{"formula": "O7 V2 Zr1", "sg": "Pa3̄, No. 205", "xc": "HSE06", "calculated E_g^dir [eV]": 4.18, "calculated density [g/cm^3]": 2.89, "measured": "optical gap 2.05 eV (ceramic, 298 K, UV-vis absorption), density 3.0223 g/cm³ (cubic, ceramic, 300 K, XRD Rietveld refinement)"}
{"formula": "Hg2SbF7", "sg": "C2/m", "xc": "r2SCAN+D4", "calculated E_gap [eV]": 2.17}
{"formula": "SrPdGe3", "sg": "I4mm", "xc": "r²SCAN", "solar absorptance α_s (flat surface) [%]": 41, "LSPR quality factor −ε′/ε″ (λ = 633 nm)": 0.06, "R(633 nm) [%]": 51, "T_vis (daylight, 10 nm thick film) [%]": 31, "polarization contrast in reflectance at 633 nm [points]": 20, "second-largest principal plasma energy ħω_p as a fraction of the largest": 1}
{"formula": "Ba1 Si1", "sg": "Cmcm, No. 63", "xc": "r²SCAN", "heat of formation [eV atom⁻¹]": -0.53, "measured": "formation enthalpy -100.2 kJ/mol (powder, Knudsen effusion vapour pressures)"}
{"formula": "Cl7 Nb3 S1", "sg": "P3m1, No. 156", "xc": "r2SCAN+rVV10", "magnetic moment per atom [Bohr magnetons per atom]": 0.00}
{"formula": "fcc Au", "xc": "LDA (VWN)+SOC", "mean density of states in a window of roughly ±0.2 eV centred on E_F [states/eV per atom]": 0.295, "Fermi-surface average of v_F [10⁵ m/s]": 12.83}
{"formula": "Lu3ScPd4", "sg": "Im-3m", "case": "wavelength: 633, thickness: 10", "xc": "PBEsol", "lowest principal plasma energy [eV]": 6.69, "R(633 nm) [%]": 62, "LSPR quality factor −ε′/ε″ (λ = 633 nm)": 0.91, "lightness L*": 74, "color coordinate a*": 9, "b* value": 19}
{"formula": "AgAlCl5", "sg": "I-4", "xc": "r2SCAN+rVV10", "volume per atom [Å^3/atom]": 23.5}